[G₀W₀@r2SCAN] TaSbO₃ (C2/m), start: r²SCAN: lowest direct Eg^QP (G0W0 from r2SCAN) = 1.93 eV, offset of the smallest direct gap above the band gap in G0W0 starting from r2SCAN = 0.10 eV
[G₀W₀@r2SCAN] chalcopyrite magnesium silicon arsenide: lowest direct Eg^QP (G0W0 from r2SCAN) = 2.17 eV, offset of the smallest direct gap above the band gap in G0W0 starting from r2SCAN = 0.00 eV; vs lab value: band gap = 1.83 eV
[G₀W₀@r2SCAN] SrCaAs₂O₇ (C2), start: r²SCAN: lowest direct Eg^QP (G0W0 from r2SCAN) = 6.93 eV, offset of the smallest direct gap above the band gap in G0W0 starting from r2SCAN = 0.06 eV
[G₀W₀@r2SCAN] LiMg2TcN4 (Pmn21), start: r²SCAN: lowest direct Eg^QP (G0W0 from r2SCAN) = 3.81 eV, offset of the smallest direct gap above the band gap in G0W0 starting from r2SCAN = 0.07 eV
[G₀W₀@r2SCAN] cristobalite-type BPO4 (I-4): lowest direct Eg^QP (G0W0 from r2SCAN) = 11.51 eV, offset of the smallest direct gap above the band gap in G0W0 starting from r2SCAN = 0.26 eV
[G₀W₀@r2SCAN] PdGa₂S₄ (I4/m), start: r²SCAN: lowest direct Eg^QP (G0W0 from r2SCAN) = 3.08 eV, offset of the smallest direct gap above the band gap in G0W0 starting from r2SCAN = 0.09 eV
[G₀W₀@r2SCAN] Na₃ThCl₇ (P6₃mc), start: r²SCAN: lowest direct Eg^QP (G0W0 from r2SCAN) = 7.49 eV, offset of the smallest direct gap above the band gap in G0W0 starting from r2SCAN = 0.07 eV
[G₀W₀@r2SCAN] RbAlSe₂ (I4̄2d): lowest direct Eg^QP (G0W0 from r2SCAN) = 4.52 eV, offset of the smallest direct gap above the band gap in G0W0 starting from r2SCAN = 0.00 eV
[G₀W₀@r2SCAN] RbB₅C (Pm): lowest direct Eg^QP (G0W0 from r2SCAN) = 2.22 eV, offset of the smallest direct gap above the band gap in G0W0 starting from r2SCAN = 0.02 eV
[G₀W₀@r2SCAN] Janus SnSeS (P3m1): lowest direct Eg^QP (G0W0 from r2SCAN) = 2.33 eV, offset of the smallest direct gap above the band gap in G0W0 starting from r2SCAN = 0.52 eV
[G₀W₀@r2SCAN] RbKNa₂Br₄ (R3̄m), start: r²SCAN: lowest direct Eg^QP (G0W0 from r2SCAN) = 7.22 eV, offset of the smallest direct gap above the band gap in G0W0 starting from r2SCAN = 0.00 eV
[G₀W₀@r2SCAN] aluminum niobate (P4̄2₁m): lowest direct Eg^QP (G0W0 from r2SCAN) = 4.13 eV, offset of the smallest direct gap above the band gap in G0W0 starting from r2SCAN = 0.00 eV
[G₀W₀@r2SCAN] Al₃PSe₃ (Pc), start: r²SCAN: lowest direct Eg^QP (G0W0 from r2SCAN) = 2.89 eV, offset of the smallest direct gap above the band gap in G0W0 starting from r2SCAN = 0.00 eV
[G₀W₀@r2SCAN] HfZrO4 (Pc): lowest direct Eg^QP (G0W0 from r2SCAN) = 6.32 eV, offset of the smallest direct gap above the band gap in G0W0 starting from r2SCAN = 0.28 eV
[G₀W₀@r2SCAN] AgScSe2 (P212121), start: r²SCAN: lowest direct Eg^QP (G0W0 from r2SCAN) = 1.85 eV, offset of the smallest direct gap above the band gap in G0W0 starting from r2SCAN = 0.00 eV
[G₀W₀@r2SCAN] sodium hydroxide (P2₁): lowest direct Eg^QP (G0W0 from r2SCAN) = 7.46 eV, offset of the smallest direct gap above the band gap in G0W0 starting from r2SCAN = 0.15 eV
[G₀W₀@r2SCAN] Cs₂V₄O₁₁ (Pmm2): lowest direct Eg^QP (G0W0 from r2SCAN) = 4.40 eV, offset of the smallest direct gap above the band gap in G0W0 starting from r2SCAN = 0.10 eV
[G₀W₀@r2SCAN] Bi2OS2 (P4/nmm), start: r²SCAN: lowest direct Eg^QP (G0W0 from r2SCAN) = 1.35 eV, offset of the smallest direct gap above the band gap in G0W0 starting from r2SCAN = 0.00 eV; vs lab value: band gap = 0.99 eV (tetragonal layered, CeOBiS2 type, powder, diffuse reflectance)
[G₀W₀@r2SCAN] Li2Al2SeS3 (Pc), start: r²SCAN: lowest direct Eg^QP (G0W0 from r2SCAN) = 5.95 eV, offset of the smallest direct gap above the band gap in G0W0 starting from r2SCAN = 0.03 eV
[G₀W₀@r2SCAN] ZnIn2Te4 (I-42m), start: r²SCAN: lowest direct Eg^QP (G0W0 from r2SCAN) = 1.68 eV, offset of the smallest direct gap above the band gap in G0W0 starting from r2SCAN = 0.00 eV; vs lab value: ZnIn2Te4 (I-4): smallest direct gap = 1.87 eV (reflectivity)
[G₀W₀@r2SCAN] GeSi₂O₆ (I4̄2m): lowest direct Eg^QP (G0W0 from r2SCAN) = 9.25 eV, offset of the smallest direct gap above the band gap in G0W0 starting from r2SCAN = 0.09 eV
[G₀W₀@r2SCAN] NaSbSe₂ (P2₁/c), start: r²SCAN: lowest direct Eg^QP (G0W0 from r2SCAN) = 1.50 eV, offset of the smallest direct gap above the band gap in G0W0 starting from r2SCAN = 0.21 eV; vs lab value: NaSbSe2 (Fm-3m): band gap = 1.3 eV (298 K, approximate)
[G₀W₀@r2SCAN] Hg₃SiSe₂F₆ (P3̄m1): lowest direct Eg^QP (G0W0 from r2SCAN) = 5.48 eV, offset of the smallest direct gap above the band gap in G0W0 starting from r2SCAN = 0.41 eV
[G₀W₀@r2SCAN] lithium orthotantalate (P2/c), start: r²SCAN: lowest direct Eg^QP (G0W0 from r2SCAN) = 7.08 eV, offset of the smallest direct gap above the band gap in G0W0 starting from r2SCAN = 0.08 eV; vs lab value: Li3TaO4 (alloy, Fm-3m): smallest direct gap = 4.95 eV (diffuse reflectance)